Simulation summary

Formula, Space group, lab value, Functional, Result
orthorhombic NbNiAs2, Pnma, volume = 15.42 Å³/atom (diffraction), DFT (r2SCAN), volume 15.4 Å³ per atom
orthorhombic ZrSiTe4, Cmc2_1, -, r2SCAN+rVV10, lattice thermal conductivity in its best direction at 300 K by the Boltzmann equation in r2SCAN 8.66 W/(m K)
CsI, Fm-3m, "CsI (Pm-3m): density = 4.5 g/cm³ (Na-activated phosphor), cohesive energy = 124.7 kcal/mol", DFT (r2SCAN), density 3.65 g/cm³; cohesive energy 2.74 eV/atom
cubic Ba2PdSbO6, Fm-3m, -, DFT (r2SCAN), formation energy -1.99 eV per atom